First-principles data

Calculations on Nb2V3Ga in R-3m with DFT-r2SCAN yield a CIELAB lightness L* of 82, a CIE 1976 a* coordinate of 1, a colour coordinate b* of 5 and a metric chroma C*<sub>ab</sub> of 5.
With MS1, we obtain for PbNbF<sub>6</sub> in Fm-3m (remark: doubtful: the average over energy may be far from the value at the Fermi level itself, and can even change the other way) a near-Fermi-level density of states (DOS, window half-width ≈ 0.2 eV) of 1.887 states/eV per atom.
Calculations on Rh<sub>3</sub>Sn<sub>4</sub> in C2/m with DFT-r2SCAN (remark: metallic, and in good metals electrons carry most of the heat) yield a Pugh's ductility index (B/G) of 2.91, a longitudinal acoustic velocity of 4.35 km/s, a shear wave velocity of 2.11 km/s, an average elastic wave velocity v<sub>m</sub> of 2.37 km/s, a Debye temperature (Θ<sub>D</sub>) of 260 K and a lower limit of lattice thermal conductivity of 0.65 W/(m·K).
With DFT-r2SCAN, we obtain for hexagonal KLiSO<sub>4</sub> (remark: signs depend on the cell's orientation) a d33 coefficient for second-harmonic generation of 0.72 pm/V and a d31 coefficient for second-harmonic generation of -0.46 pm/V.
With vdW-DF2, we obtain for L12 PtCu<sub>3</sub> (remark: doubtful: it includes the strain energy of another functional's geometry) a formation enthalpy of -0.03 eV per atom. In experiments on it, the formation enthalpy is -43.2 kJ/mol.
With DFT-r2SCAN, we obtain for a cadmium dopant on a copper site (Cd<sub>Cu</sub>) (next to 3 Ag, 3 Co and 6 Cu) in CoAg<sub>2</sub>Cu in P3m1 (8.33% Cd doping) (remark: doubtful: the cells may differ in a second way, such as a distortion that only some of them made, so their differences needn't come from the stated change) a near-Fermi-level density of states (DOS, window half-width ≈ 0.4 eV) of 0.472 states/eV per atom, a spin polarization near E<sub>F</sub> of -42.40 % and a M<sub>tot</sub> per cell of 22.75 μ_B.
Calculations on RbMgSbI6 in P312 (at 4 GPa) with PET-OMAD-S (machine-learned potential) yield a frequency of the lowest Γ-point optical mode (negative values denote imaginary frequencies) of -29.40 cm-1.
With DFT-r2SCAN, we obtain for SrPt<sub>2</sub>GaSi in P4/nmm a formation enthalpy of -0.97 eV per atom.
With MGGAC, we obtain for Xe in Im-3m (+2.4% shear deformation between [001] and [110]) a conduction-band effective mass of 0.48 m₀.
With DFT-PBEsol, we obtain for NaAsS2 in Pm a frequency of the lowest Γ-point optical mode (negative values denote imaginary frequencies) of 89.92 cm-1.
Calculations on Ca<sub>8</sub>Pt<sub>2</sub>In in C2/m with DFT-r2SCAN yield a PDOS(E<sub>F</sub>) of calcium 3d orbitals per eV per atom of Ca of 0.45, a PDOS(E<sub>F</sub>) of platinum 5d orbitals per eV per atom of Pt of 0.069, a PDOS(E<sub>F</sub>) of indium 5s orbitals per eV per atom of In of 0.019 and a PDOS(E<sub>F</sub>) of indium 5p orbitals per eV per atom of In of 1.13.
Calculations on Mg<sub>2</sub>SSe in P-4m2 (biaxial ε<sub>∥</sub> = +0.5%, (100) plane) with DFT-HSE06 yield a calculated smallest valence-to-conduction band gap at the same k-point of 3.796 eV.
With DFT-HSE06, we obtain for C<sub>38</sub>H<sub>30</sub>S<sub>2</sub> in P-1 a calculated VBM–CBM gap of 1.55 eV.
Calculations on A-site-ordered perovskite Fe4Cu3NdO12 (gap: HSE06, wavelength: 589, thickness: 50) with an independent-particle absorption spectrum (r2SCAN+U, shifted to HSE06's gap) (remark: 4f levels left out) yield a calculated absorption onset relative to the band gap of 0.01 eV, a RI at 589 nm of 4.15 and an optical anisotropy Δn (589 nm) of 0.000.
With HSE06 + spin-orbit coupling, we obtain for holes in CuS<sub>2</sub>F in C222<sub>1</sub> a thermopower at 900 K for a doping level of 1e+18 cm⁻³ of -6 μV/K, a thermopower at 900 K for a doping level of 1e+19 cm⁻³ of -6 μV/K, a thermopower at 900 K for a doping level of 1e+20 cm⁻³ of -4 μV/K and a thermopower at 900 K for a doping level of 1e+21 cm⁻³ of 13 μV/K.
With HSEsol, we obtain for In<sub>6</sub>P<sub>3</sub>As<sub>2</sub>Sb in Pmm2 a volume of 27.2 A^3/atom.
With r2SCAN+SOC, we obtain for a (010) slab of WHg<sub>2</sub>TlF<sub>6</sub> in Immm (slab thickness = 7.8 Å) a γ<sub>surf</sub> of 0.09 J m-2.
Calculations on BiCuOSe in P4/nmm with DFT-r2SCAN yield a c<sub>V</sub>(298 K) of 0.252 kJ/(kg K).
Calculations on La2TiNbN5 in Cmc21 with DFT-HSE06 yield a calculated smallest direct gap of 1.39 eV and a calculated E<sub>gap</sub> with SO coupling of 1.07 eV.
Calculations on MnAl<sub>2</sub>Te<sub>4</sub> in I-42m (for T = 300 K) with r2SCAN+rVV10 yield a 50% thermal conductivity accumulation frequency at 100 nm grain size of 49 cm-1 and a 90% thermal conductivity accumulation frequency at 100 nm grain size of 107 cm-1.
Calculations on NdRbTe4 in P4/nbm with r2SCAN+rVV10 yield a one-dimensional r.m.s. amplitude of vibration of rubidium atoms at 298 K of 0.156 Å, a one-dimensional r.m.s. amplitude of vibration of neodymium atoms at 298 K of 0.112 Å and a one-dimensional r.m.s. amplitude of vibration of tellurium atoms at 298 K of 0.122 Å.
Calculations on Cs<sub>4</sub>AgAuO in P2<sub>1</sub>/m with DFT-r2SCAN yield an average QTAIM charge of Cs of 0.74 e, an average QTAIM charge of Ag of -0.75 e, an average QTAIM charge of Au of -0.79 e and an average QTAIM charge of O of -1.41 e.
Calculations on RhTe2 in Pa-3 with r2SCAN+rVV10 yield a crystal density of 8.78 g/cm3, a formation energy ΔE<sub>cp</sub> relative to the most competing phases of 25 meV per atom, an E<sub>coh</sub> of 4.06 eV per atom and a DOS(E<sub>F</sub>) of 0.65 per eV per atom. As measured, it has a density of 8.84 g/cm³ (pyrite, polycrystal).
Calculations on a nitrogen dopant on a sulfur site (N<sub>S</sub>) in Mg<sub>2</sub>Zn<sub>3</sub>SeS<sub>4</sub> in I-4m2 (Wyckoff position 4f (0, 0.5, 0.64)) with r2SCAN with HSE06 band edges yield a ZPL of the conduction-band-to-defect transition (initial charge state 0) of 2.69 eV, a relaxation energy for electron capture in charge state 0 of 0.49 eV, a mean phonon energy E<sub>ph</sub> for capture of an electron by the 0 charge state of 41 meV, a S (Huang–Rhys, lower bound) for e⁻ capture at q = 0 of 11.8, a classical CC-diagram barrier to nonradiative electron trapping by a defect of charge 0 of 2.46 eV and an emission peak energy for radiative electron capture in charge state 0 of 2.20 eV.